Simulation summary

At the r2SCAN level, TaRh2Pt3 [Fddd] shows a Drude plasma energy ħΩ_p of 3.50 eV, a v_F,rms of 2.88 ×10⁵ m/s, a ρ_0λ product of 13.5 ×10⁻¹⁶ Ω m², a ħω_p,min of 2.97 eV, a largest principal plasma frequency of 4.26 eV and a ρλ product along the best axis of 10.5 ×10⁻¹⁶ Ω m².
At the r2SCAN level, ZrGeO4 [I41/amd] shows an average volume per atom of 11.8 Å3/atom. Experiment gives ZrGeO4 (I41/a) a volume of 10.41 Å³/atom (diffraction).
At the r²SCAN+rVV10 level, K2MgBr4 [I4/mmm] shows a shear elastic modulus of 10 GPa and a Young's modulus of 25 GPa.
According to r2SCAN, ordered ScIrGa1.5Al0.5 [Cm] has a number of electrons in occupied 3d states per Sc atom of 1.7, a centroid of the occupied Sc 3d PDOS (E_F = 0) of -2.22 eV, a number of electrons in occupied 5d states per Ir atom of 8.1, a centroid of the occupied Ir 5d PDOS (E_F = 0) of -2.90 eV, a number of electrons in occupied 4s states per Ga atom of 1.1 and a centroid of the occupied Ga 4s PDOS (E_F = 0) of -6.99 eV.
According to r2SCAN, K2Mn3S4 [P2/c] has a number of electrons in occupied 3p states per K atom of 6.0, a potassium 3p band centre (filled states only, valence band top at zero) of -14.02 eV, a number of electrons in occupied 3d states per Mn atom of 5.4, a manganese 3d band centre (filled states only, valence band top at zero) of -2.52 eV, a number of electrons in occupied 3p states per S atom of 5.1 and a sulfur 3p band centre (filled states only, valence band top at zero) of -2.83 eV.
According to HSE06, Na4EuSi2Se6 [C2] has a calculated lowest direct bandgap of 2.64 eV.
According to r2SCAN, Ta6Mo [C2/m] has a principal EFG component V_zz at the Mo site of 1.55 ×10²¹ V/m², a η_Q(Mo) of 0.46, a modulus of the molybdenum nuclear quadrupole coupling e²Qq/h of 0.827 MHz and a highest ν_NQR(Mo) of 0.239 MHz.
According to r2SCAN, Sm3BeCrS7 [P63] has a stiffness coefficient c11 of 110 GPa, a stiffness coefficient c12 of 29.6 GPa, a stiffness coefficient c13 of 43.3 GPa, a stiffness coefficient c33 of 113 GPa and a stiffness coefficient c44 of 43.2 GPa.